Computed values

[PBEsol] defect chalcopyrite HgGa2S4 (I-4, No. 82): mean coefficient of linear thermal expansion at T = 300 K = 8.736 ppm/°C, mean Gruneisen parameter ⟨γ⟩ (300 K) = 0.637, heat capacity at constant pressure (300 K) = 158.69 J/(mol K), entropy (298.15 K) = 225.40 J/(mol K)
[PET-OMAD, quasi-harmonic to first order, at constant pressure (on a structure that the potential relaxed and DFT didn't)] Zr2MoAl (Fm-3m): heat capacity at constant pressure at 300 K by a learned potential = 94.0 J/(mol K)
[PBEsol] wurtzite ZnS, P = 5 GPa: entropy (298.15 K) = 57.26 J/(mol K); vs measured: ZnS (phase not stated) at ambient pressure: standard entropy = 57.7 J/(mol K) (298 K)
[PBEsol, harmonic, at constant volume] BaGaSi (P-6m2, No. 187), at: A: vibrational heat capacity at 298 K from PBEsol harmonic phonon calculations = 70.5 J/(mol K)
[PBEsol with the coupling to phonons] LaIr2Si2 (I4/mmm): electronic heat capacity coefficient γel = 7.37 mJ/(mol K²); vs measured: LaIr2Si2 (P4/nmm): Sommerfeld coefficient = 8.1 mJ/(mol K²) (from the heat capacity, on a polycrystal)
[PET-OMAD-S (machine-learned potential)] wurtzite BeS: lowest zone-centre optic mode frequency (negative when imaginary) = 154.0 cm^-1, mean coefficient of linear thermal expansion at T = 300 K = 5.534 ppm/°C, basal-plane linear expansion coefficient α⊥ at 300 K = 4.826 ppm/°C, αc at 300 K = 6.949 ppm/°C, mean Gruneisen parameter ⟨γ⟩ (300 K) = 0.724, heat capacity at constant pressure (300 K) = 36.32 J/(mol K); vs measured: BeS (F-43m): heat capacity = 34 J/(mol K) (298 K)
[PET-OMAD-S (machine-learned potential)] Mg2AgRh (Fm-3m, No. 225): mean coefficient of linear thermal expansion at T = 300 K = 16.86 ppm/°C, mean Gruneisen parameter ⟨γ⟩ (300 K) = 1.961, heat capacity at constant pressure (300 K) = 95.44 J/(mol K), entropy (298.15 K) = 132.92 J/(mol K)
[a learned potential, harmonic, on a structure that the potential relaxed and DFT didn't] Na2MgGeO4 (Pc), element: Na: ω_upper/ω_lower of the lowest phonon gap (MLIP, 1 if none) = 1.27, vibrational zero-point energy calculated with a machine learning force field = 68.2 meV per atom, vibrational entropy at 298 K from a machine-learning potential = 154.4 J/(mol K), sodium phonon band centre from a machine-learned interatomic potential = 209 cm^-1, 1D u_rms (Na, 298 K, ML potential) = 0.112 Å
[PBEsol, harmonic] CuPdPtS3 (P-4m2), element: Cu: ω_upper/ω_lower for the first phonon band gap (PBEsol, 1 if none) = 1.36, PBEsol zero-point energy = 43.3 meV per atom, phonon entropy at 298 K calculated with the PBEsol functional = 172.2 J/(mol K), vibrational heat capacity at 298 K from PBEsol harmonic phonon calculations = 132.0 J/(mol K), average Cu vibrational frequency (PBEsol) = 154 cm^-1, PBEsol rms displacement of Cu along one axis at 298 K = 0.111 Å
[r2SCAN+rVV10, harmonic] Ca4SbAsO (I4mm): upper-to-lower edge frequency ratio of the lowest phonon band gap (r2SCAN, 1 if no gap) = 1.06, zero-point energy (ZPE) calculated with r2SCAN = 34.7 meV per atom, harmonic vibrational entropy at 298 K from r2SCAN = 224.0 J/(mol K)
[a learned potential, harmonic, on a structure that the potential relaxed and DFT didn't] Mg2InSbN4 (Pmn21): ω_upper/ω_lower of the lowest phonon gap (MLIP, 1 if none) = 1.23, vibrational zero-point energy calculated with a machine learning force field = 74.3 meV per atom, vibrational entropy at 298 K from a machine-learning potential = 136.8 J/(mol K)
[PBEsol] rock-salt RbCl (Fm-3m): mean coefficient of linear thermal expansion at T = 300 K = 38.08 ppm/°C, mean Gruneisen parameter ⟨γ⟩ (300 K) = 1.629, heat capacity at constant pressure (300 K) = 51.74 J/(mol K), entropy (298.15 K) = 95.38 J/(mol K); vs measured: linear thermal expansion coefficient = 36.1 10⁻⁶/K (300 K), Grüneisen parameter = 1.618 (rock salt, 300 K), heat capacity = 12.3 cal/(mol K) (298 K), standard entropy = 96 J/(mol K) (cubic, 298 K)
[PBEsol] LiIrGa2 (Fm-3m): lowest zone-centre optic mode frequency (negative when imaginary) = 149.2 cm^-1, mean coefficient of linear thermal expansion at T = 300 K = 12.80 ppm/°C, mean Gruneisen parameter ⟨γ⟩ (300 K) = 1.915, heat capacity at constant pressure (300 K) = 94.08 J/(mol K), entropy (298.15 K) = 132.08 J/(mol K)
[PET-OMAD, quasi-harmonic to first order, at constant pressure (on a structure that the potential relaxed and DFT didn't)] Hf2O (P-3m1, No. 164): heat capacity at constant pressure at 300 K by a learned potential = 69.3 J/(mol K)
[a learned potential, harmonic, on a structure that the potential relaxed and DFT didn't] Rb2NaP (P63/mmc): ω_upper/ω_lower of the lowest phonon gap (MLIP, 1 if none) = 1.13, vibrational zero-point energy calculated with a machine learning force field = 20.1 meV per atom, vibrational entropy at 298 K from a machine-learning potential = 178.8 J/(mol K)
[PET-OMAD-S (machine-learned potential)] CsCl-type HfOs: mean coefficient of linear thermal expansion at T = 300 K = 6.385 ppm/°C, mean Gruneisen parameter ⟨γ⟩ (300 K) = 1.752, heat capacity at constant pressure (300 K) = 48.46 J/(mol K), entropy (298.15 K) = 72.32 J/(mol K)
[PBEsol] hexagonal close-packed Zr: lowest zone-centre optic mode frequency (negative when imaginary) = 67.95 cm^-1, mean coefficient of linear thermal expansion at T = 300 K = 5.317 ppm/°C, mean Gruneisen parameter ⟨γ⟩ (300 K) = 0.854, heat capacity at constant pressure (300 K) = 25.00 J/(mol K), entropy (298.15 K) = 40.95 J/(mol K); vs measured: linear thermal expansion coefficient = 5.78 10⁻⁶/K (hcp), Grüneisen parameter = 1.09, heat capacity = 25.4 J/(mol K) (hexagonal, 293 K), standard entropy = 9.18 cal/(mol K) (298 K)
[PET-OMAD-S (machine-learned potential)] ordered Mg2Sn0.75Ge0.25 (Pm-3m, No. 221): mean coefficient of linear thermal expansion at T = 300 K = 15.63 ppm/°C, mean Gruneisen parameter ⟨γ⟩ (300 K) = 1.219, heat capacity at constant pressure (300 K) = 71.88 J/(mol K), entropy (298.15 K) = 103.47 J/(mol K)
[a learned potential, quasi-harmonic to first order, at constant pressure, on a structure that the potential relaxed and DFT didn't] LaNbO4 (I41/amd, No. 141): heat capacity at constant pressure at 300 K by a learned potential = 117.0 J/(mol K)
[PBEsol, harmonic] TlBa2PaO6 (P21/c): ω_upper/ω_lower for the first phonon band gap (PBEsol, 1 if none) = 1.09, PBEsol zero-point energy = 43.4 meV per atom, phonon entropy at 298 K calculated with the PBEsol functional = 298 J/(mol K), vibrational heat capacity at 298 K from PBEsol harmonic phonon calculations = 218 J/(mol K)
[PET-OMat, quasi-harmonic to first order, at constant pressure (on a structure that the potential relaxed and DFT didn't)] LiZn3 (Cmcm, No. 63): heat capacity at constant pressure at 300 K by a learned potential = 98.4 J/(mol K)
[PBEsol] wurtzite AlN (P63mc), at 15 GPa: lowest zone-centre optic mode frequency (negative when imaginary) = 234.8 cm^-1, mean coefficient of linear thermal expansion at T = 300 K = 1.822 ppm/°C, basal-plane linear expansion coefficient α⊥ at 300 K = 2.194 ppm/°C, αc at 300 K = 1.078 ppm/°C, mean Gruneisen parameter ⟨γ⟩ (300 K) = 0.578, heat capacity at constant pressure (300 K) = 28.72 J/(mol K); vs measured: AlN (P63mc) at ambient pressure: linear thermal expansion coefficient = 3.042 10⁻⁶/K (in the basal plane, 300 K, handbook value); AlN (hexagonal, P63mc) at ambient pressure: linear thermal expansion coefficient = 4.15 10⁻⁶/K (along c); AlN (wurtzite, P63mc) at ambient pressure: linear thermal expansion coefficient = 4.4 10⁻⁶/K (ceramic, 298 to 673 K), heat capacity = 29.8 J/(mol K)
[a learned potential, harmonic, on a structure that the potential relaxed and DFT didn't] Tl2SrF4 (I4/mmm, No. 139): ω_upper/ω_lower of the lowest phonon gap (MLIP, 1 if none) = 1, vibrational zero-point energy calculated with a machine learning force field = 31.2 meV per atom, vibrational entropy at 298 K from a machine-learning potential = 254.1 J/(mol K)
[PBE] rocksalt PbSe: mean coefficient of linear thermal expansion at T = 300 K = 23.37 ppm/°C, mean Gruneisen parameter ⟨γ⟩ (300 K) = 2.421, heat capacity at constant pressure (300 K) = 51.74 J/(mol K), entropy (298.15 K) = 104.50 J/(mol K); vs measured: linear thermal expansion coefficient = 19.5 10⁻⁶/K (rock-salt, 300 K), Grüneisen parameter = 1.65 (NaCl type), heat capacity = 50.3 J/(mol K) (NaCl type, 300 K), standard entropy = 24.5 cal/(mol K) (NaCl type, 298 K)
[PBEsol] fluorite-type AuIn2: lowest zone-centre optic mode frequency (negative when imaginary) = 115.8 cm^-1, mean coefficient of linear thermal expansion at T = 300 K = 17.49 ppm/°C, mean Gruneisen parameter ⟨γ⟩ (300 K) = 2.047, heat capacity at constant pressure (300 K) = 76.53 J/(mol K), entropy (298.15 K) = 140.88 J/(mol K)
[PBEsol] LiPt (P-6m2, No. 187): entropy (298.15 K) = 56.86 J/(mol K)
[PBEsol+DMFT at 600 K with a fixed double counting] Ni2CoSe4 (Fd-3m, No. 227), double counting: fixed, kelvin: 600: relative DMFT spectral weight of the magnetic ions at the poorer gap edge (taken as 0 for no gap or a gap set by a wide band) = 0.0 %, electronic heat capacity coefficient by DMFT = 14.0 mJ/(mol K²)
[a learned potential, harmonic, at constant volume, on a structure that the potential relaxed and DFT didn't] RbTi3O5N (C2/m, No. 12): harmonic vibrational heat capacity at T = 298 K using a machine-learning force field (MLFF) = 185 J/(mol K)
[PBEsol] ZrNb2B6 (R-3m, No. 166): mean coefficient of linear thermal expansion at T = 300 K = 5.232 ppm/°C, mean Gruneisen parameter ⟨γ⟩ (300 K) = 1.554, heat capacity at constant pressure (300 K) = 146.61 J/(mol K), entropy (298.15 K) = 111.15 J/(mol K)
[PBEsol, quasi-harmonic to first order, at constant pressure] Sc2PtGa3 (P3m1): molar heat capacity Cp at 300 K using the PBEsol functional = 145.8 J/(mol K)
[a learned potential, harmonic, at constant volume, on a structure that the potential relaxed and DFT didn't] IrSbS (Pmn21), element: Sb: harmonic vibrational heat capacity at T = 298 K using a machine-learning force field (MLFF) = 67.5 J/(mol K)
[PET-OMAD-S (machine-learned potential)] Be (P63/mmc, No. 194), P = 3 GPa: entropy (298.15 K) = 8.515 J/(mol K); vs measured: Be (P63/mmc) at ambient pressure: standard entropy = 9.5 J/(mol K) (298.15 K, evaluated compilation)